First-principles data

## Al3FeO8Sr2 [P2_1]
r2SCAN meta-GGA results
maximum local magnetic moment: 3.67 Bohr magnetons
saturation magnetization: 0.00 T
energy advantage of parallel spin alignment over the best alternative arrangement: -1 meV per magnetic atom

## Mg3Ni2Y [C2/m]
r2SCAN meta-GGA results
average Y Bader charge: 1.39 e
average Mg Bader charge: 0.91 e
average Ni Bader charge: -2.06 e

## Bi2WO6 [Pca21]
HSEsol results
calculated E_g (direct): 3.24 eV
theoretical density: 9.55 g/cm^3
formation energy with respect to competing phases: -42 meV per atom
observed: density 9.5 g/cm³

## TiB2 (10-11)/Cu (110) interface
r2SCAN+rVV10 results
work per unit area to separate the interface into two free surfaces: 3.12 J m⁻²
shortest nearest-neighbor distance across the interface: 2.07 Å
work function difference (film minus the substrate): 0.126 eV

## C10H24CoN2O16S2 [P-1]
r2SCAN+U+rVV10 results
occupation n_2p per C atom: 2.6
occupied C 2p band center relative to the valence band maximum: -5.25 eV
occupation n_2p per O atom: 4.9
occupied O 2p band center relative to the valence band maximum: -3.96 eV
occupation n_3p per S atom: 1.3
occupied S 3p band center relative to the valence band maximum: -6.89 eV

## YPdF6 [P-1]
r2SCAN meta-GGA results
vib. free energy (50 K): 47 meV per atom
vib. free energy (100 K): 44 meV per atom
vib. free energy (200 K): 29 meV per atom
vib. free energy (298 K): 5 meV per atom
vib. free energy (600 K): -107 meV per atom
vib. free energy (1000 K): -314 meV per atom

## beta-Si3N4 [P63/m], Al on Si's site next to Al on Si's site
HSE06 hybrid DFT results
E_bind for p-type limit, E_F = E_v (positive if bound): 0.20 eV
E_bind for E_F = E_v + E_g/2 (positive if bound): -0.74 eV
E_bind for n-type limit, E_F = E_c (positive if bound): -0.74 eV
E_bind for neutral defects (positive if bound): 0.20 eV

## Ir2S4Zn [Fd-3m], electrons
HSE06 + spin-orbit coupling results
absolute Seebeck coefficient S(T = 300 K) at doping level N = 1e+18 cm⁻³: -562 μV K⁻¹
absolute Seebeck coefficient S(T = 300 K) at doping level N = 1e+19 cm⁻³: -365 μV K⁻¹
absolute Seebeck coefficient S(T = 300 K) at doping level N = 1e+20 cm⁻³: -181 μV K⁻¹
absolute Seebeck coefficient S(T = 300 K) at doping level N = 1e+21 cm⁻³: -74 μV K⁻¹

## AcKTe2 [P6_3/mmc]
r2SCAN+rVV10 results
convex hull distance ΔE_hull: 14 meV per atom
cohesive energy: 4.19 eV atom⁻¹
theoretical density: 5.27 g/cm^3
heat of formation with spin-orbit effects included: -1.740 eV atom⁻¹

## MnNb2S6 [C2/m]
r2SCAN+rVV10 results
layer height h from lowest to highest nucleus: 3.62 Å
basal spacing of the crystal: 5.95 Å
d_min (interlayer, atom to atom): 3.40 Å

## HfMn6Si6 [P6/mmm]
r2SCAN meta-GGA results
Fermi-level DOS including spin-orbit effects: 0.21 per eV per atom
atomization energy per atom with SOC: 4.53 eV atom⁻¹

## delafossite AgAlO2 [R-3m], -1.5% uniaxial strain along [11-20]
HSE06 hybrid DFT results
calculated E_g: 2.86 eV
observed: unstrained AgAlO2 (R-3m): optical gap 3.6 eV (powder, diffuse reflectance)

## Ge2Ta2Ti [P4/mbm], (1 0 0) surface, slab thickness = 10.1 Å
HSE06 hybrid DFT results
calculated E_g: 0.00 eV

## AuDyIn [P-62m]
r2SCAN meta-GGA results
5d-projected local density of states at the Fermi level per eV per dysprosium atom: 0.51
5d-projected local density of states at the Fermi level per eV per gold atom: 0.054
5s-projected local density of states at the Fermi level per eV per indium atom: 0.023
5p-projected local density of states at the Fermi level per eV per indium atom: 0.26

## AuB4 [R-3m]
DFT (PBEsol) results
frequency of the lowest Γ-point optical mode (negative values denote imaginary frequencies): 76.23 cm-1

## BaSi4O9 [P-6c2], at 600 K
r2SCAN meta-GGA results
Λ_median of heat-carrying phonons: 3.2 nm
median group speed of heat-conducting phonon modes: 3.0 km s⁻¹
thermal-conductivity-weighted median phonon lifetime: 1.1 ps

## AlBa3Ge3 [Imm2]
r2SCAN meta-GGA results
remark: metallic, and in good metals electrons carry most of the heat
B/G: 1.54
compressional wave velocity: 3.71 km s⁻¹
shear wave velocity: 2.19 km s⁻¹
Debye sound velocity v_D: 2.43 km s⁻¹
Debye temperature T_D: 230 K
minimum lattice thermal conductivity κ_min: 0.45 W/(m K)

## Y6WO12 [R-3]
r2SCAN meta-GGA results
elastic stiffness C15: 6.8 GPa

## La2TiO5 (001) on an AlSb (110) substrate
r2SCAN+rVV10 with HSE06 band edges results
band offset VBM(film) − VBM(substrate): -2.54 eV
band offset CBM(film) − CBM(substrate): 1.00 eV

## CaGeO5Zr [P-1], lithium at the calcium position
HSE06 hybrid DFT results
(+2/+1) defect level above the top of the valence band: 0.76 eV
(+2/+1) defect level below the bottom of the conduction band: 4.91 eV
(+1/0) defect level above the top of the valence band: 0.95 eV
donor ionization energy (+1/0): 4.72 eV
acceptor ionization energy (0/-1): 1.23 eV
(0/-1) defect level below the bottom of the conduction band: 4.44 eV

## ordered Sc0.75Al0.25N [C2/m]
DFT (PBEsol) results
frequency of the lowest Γ-point optical mode (negative values denote imaginary frequencies): 200.3 cm-1
lattice thermal conductivity (κ_xx + κ_yy + κ_zz)/3 at room temperature: 15.80 W/(m K)
mean phonon thermal conductivity κ_ph at room temperature, excluding phonon-isotope scattering: 15.80 W/(m K)

## HfMgPtZn [F-43m], P = 5 GPa
LAK results
volume: 16.6 Å3/atom

## BaSrS2 [P4/nmm]
r2SCAN+rVV10 results
electric field gradient V_zz at Ba: 3.44 ×10²¹ V/m²
EFG asymmetry parameter η at the Ba site: 0.00
Ba NQCC (absolute value): 19.6 MHz
highest pure quadrupole resonance frequency of barium: 9.82 MHz
electric field gradient V_zz at Sr: -2.66 ×10²¹ V/m²
EFG asymmetry parameter η at the Sr site: 0.00

## CrN [I4/mmm], (110)-plane biaxial strain: -1%
PBEsol+DMFT results
largest lasting magnetic moment of any d shell in the paramagnetic regime: 2.735 Bohr magnetons
largest instantaneous d-shell moment m_inst: 2.967 Bohr magnetons

## ordered Ga0.5Al0.5Te [Pnma]
r2SCAN meta-GGA results
volume: 30.4 Å3/atom

## AgAsCaO4 [Cmcm]
r2SCAN meta-GGA results
highest phonon frequency ω_max: 894 cm-1
highest longitudinal-optic mode frequency at the Brillouin zone centre: 894 cm-1
phonon band center: 336 cm-1
Debye characteristic temperature from the first moment of the phonon spectrum: 644 K
width of the widest forbidden frequency range between phonon bands: 278 cm-1
zero-point vibrational energy (ZPVE): 62.5 meV per atom

## Ga4RhRu2Y [R-3m]
r2SCAN meta-GGA results
average Y Bader charge: 1.71 e
average Ru Bader charge: -0.88 e
average Rh Bader charge: -0.71 e
average Ga Bader charge: 0.19 e

## S5SeTaTi2 [P3m1]
MS1 results
DOS within ~0.2 eV of E_F: 0.309 states/eV per atom

## C4H7N5O [P-1]
r2SCAN + spin-orbit coupling results
valence-band spin splitting: 0.00 meV
α (VB spin splitting): 0.00 eV Å
magnitude of the conduction-band spin splitting: 0.00 meV
conduction-band spin-splitting coefficient α: 0.00 eV Å

## MnSn [P6/mmm]
r2SCAN meta-GGA results
largest local spin moment inside an integration sphere: 3.54 Bohr magnetons

## stannite Cu2Se4SnZn, uniaxial ε_[110] = -2.4%, ε_⊥ = 0
DFT (PBEsol) results
frequency of the lowest Γ-point optical mode (negative values denote imaginary frequencies): 52.79 cm-1

## FeO [P4_2/mmc]
r2SCAN+U results
calculated E_g (direct): 1.15 eV